First-principles data

Mn0.5Pb0.5Se (No. 225), chemically disordered alloy; HSE06; calculated band gap: 1.50 eV
V2Te3 (No. 167); r²SCAN; nearest neighbours (V–Te): 2.76 Å
Bi2OSe2 (No. 36); HSE06 + SOC; undoped Seebeck coefficient (600 K): -288 μV/K; undoped Seebeck coefficient (900 K): -213 μV/K
ZrRu2TaN4 (No. 10); r2SCAN+rVV10; density of states within about 0.2 eV of the Fermi level: 0.362 states/eV per atom
LaRhO3(001)/AlAs(110); r2SCAN+rVV10 with HSE06 band edges; valence offset (film less substrate): -0.92 eV; conduction offset (film less substrate): -0.76 eV
La3IrIn3Si2 (No. 189); r²SCAN; quadrupole coupling size (In): 289 MHz; highest NQR line (In): 47.8 MHz; field gradient Vzz (Si): -4.61 ×10²¹ V/m²; field gradient's asymmetry (Si): 0.00
Ca3V2Si4O14 (No. 15); r2SCAN+U; energy above hull: 44 meV/atom; density: 3.43 g/cm³
Zn2Si2AsP3 (No. 5); r²SCAN; nearest neighbours (Si–P): 2.26 Å; nearest neighbours (Si–As): 2.35 Å; nearest neighbours (Zn–P): 2.36 Å
SrGeF6 (strontium hexafluorogermanate) (No. 166); PET-MAD-S 1.6 (machine-learned potential); bulk modulus: 66 GPa
Ni6AgSb (No. 187); PBEsol (remark: without LO-TO splitting); highest zone-center phonon frequency: 274 cm⁻¹
Mg2InGa (P4/mmm); SevenNet-l3i5 (machine-learned potential); volume: 21.4 Å³ per atom
TiPS (No. 71); HISS+SOC; volume: 15.0 Å³ per atom
Mg4PdAl (No. 97); r²SCAN; states at the Fermi level per eV per atom of its element (Pd 4d): 0.11; states at the Fermi level per eV per atom of its element (Al 3p): 0.45
La2Ge2VN5 (P-4); r²SCAN; volume: 15.8 Å³ per atom
Al(OH)2Br·2H2O (No. 15); r2SCAN+rVV10 shifted to the HSE06 gap; refractive index at 589 nm (along b): 1.56; refractive index at 589 nm (at 4° from c): 1.57; refractive index at 589 nm (nearly perpendicular to the bc plane): 1.61
Cu(111) on BiOCl(001) (matlockite structure); r2SCAN+rVV10 (remark: this method failed a lab check: a work of adhesion's change between two substrates); work of separation: 0.42 J/m²; work of adhesion (at most twice the metal's surface energy): 0.42 J/m²; contact angle: 141 degrees
FeP2O7 (No. 2); r2SCAN+U; hole mass (at 2° from a): 2.8 m_e; hole mass (at 3° from the normal to the ab plane): 7.9 m_e
BaPd2GaSb (No. 129); r²SCAN; states at Fermi level with spin-orbit coupling: 0.57 per eV per atom
α-aluminum(III) oxide, nearest-neighbor C_Al–Vac_O pair; HSE06 (remark: C_Al–v_O(+3) may not be converged; C_Al–v_O can rearrange into a lower defect); transition level above valence band (+3/+1): 3.13 eV; transition level below conduction band (+3/+1): 4.98 eV
MnFeNiSi (F-43m); r²SCAN; electrons per atom (filled shells, Si 3p): 3.2; band centre from the Fermi level (filled shells, Si 3p): -4.77 eV
CsSmGeSe4 (P212121), on the r2SCAN+rVV10 structure; G₀W₀@PBE (remark: 4f levels left out); calculated band gap: 2.97 eV [observed: band gap = 2.2 eV]
CaSnS2 (No. 123); PBEsol; elastic constant C44: 18.78 GPa; Poisson's ratio (Hill average): 0.273; longitudinal speed of sound in a polycrystal: 5.149 km/s; transverse speed of sound in a polycrystal: 2.879 km/s; elastic Debye temperature: 334.8 K
Ni5Sb2 (No. 12); r²SCAN; states at the Fermi level: 0.73 per eV per atom
Pa3Rh3Sb4 (No. 220); r²SCAN; energy above hull: 0.0 meV/atom; cohesive energy: 5.51 eV/atom; density: 11.15 g/cm³; formation energy with spin-orbit coupling: -0.966 eV/atom